BeCl2 (space group I-43m) by DD-RSH-CAM -> computed band-gap energy 12.27 eV
SbI3Cl8 (space group P-1) by HSE06 -> computed band-gap energy 2.17 eV
InGaSbP3 (space group P3m1), on the lattice of InGaAlP3 by rev-vdW-DF2 -> computed band-gap energy 0.00 eV
RbSb(BF4)F3 (space group P213) by HSE06 -> computed band-gap energy 7.48 eV
rock-salt NaBr, under biaxial strain of +3% in the (111) plane, other dimensions fixed by r²SCAN -> computed band-gap energy 4.76 eV [observed: unstrained NaBr (Fm-3m): band gap 7.1 eV]
cubic BAs (space group F-43m) by MS2 -> computed band-gap energy 1.54 eV [observed: band gap 1.83 eV (zincblende, single crystal, UV-Vis transmission)]
BaAgSF (space group P4/nmm) by LDA -> computed band-gap energy 1.41 eV
LaSBr (space group P4/nmm) by HSE06@PBE -> computed band-gap energy 1.99 eV
La2GeCl2 (space group R-3m) by r2SCAN+D4 -> computed band-gap energy 0.62 eV
Mg3CTe (space group Pm-3m), -2.4% equibiaxial strain in (001) by r²SCAN -> computed band-gap energy 0.89 eV
CeAsS (space group P4/nmm) by PBE -> computed band-gap energy 0.00 eV
Hg3SbS4Cl (space group P63mc) by r²SCAN -> computed band-gap energy 1.77 eV
KZnScS3 (space group Cmcm) by HSE06 -> computed band-gap energy 3.14 eV
beta-PbO by DD-r2SCANH with spin-orbit coupling -> computed band-gap energy 3.26 eV [observed: band gap 2.8 eV (massicot (β), approximate value)]
HgZnTe2 (space group P-4m2) by LDA (remark: doubtful: the gap is so narrow that the bands may be crossed or inverted) -> computed band-gap energy 0.08 eV
alpha-KHF2 (space group I4/mcm), uniaxial [110] strain of +1.5% by PBEsol -> computed band-gap energy 7.06 eV
Be4SbTe2I (space group I-42m) by r2SCAN+rVV10 -> computed band-gap energy 1.86 eV
CaMgTe2 (space group Pmc2_1) by HSE06 -> computed band-gap energy 2.16 eV
CaIn6P6 (space group R-3m), nonmagnetic calculation by r²SCAN -> computed band-gap energy 0.50 eV
Na2HfWO6 (space group R-3) by HSE06 -> computed band-gap energy 3.90 eV
HfSe2, sheet, bilayer, parallel stacking, Se over Hf by LDA -> computed band-gap energy 0.30 eV
Na2B4O6(C2O4) (space group P1) by HSE06 -> computed band-gap energy 5.03 eV
ZrSn2S3Se3, sheet, at the lattice parameters of TiSn2S3Se3 by LDA -> computed band-gap energy 0.22 eV
SrHg2ZnO4 (space group I4/mcm) by HSE06 -> computed band-gap energy 3.08 eV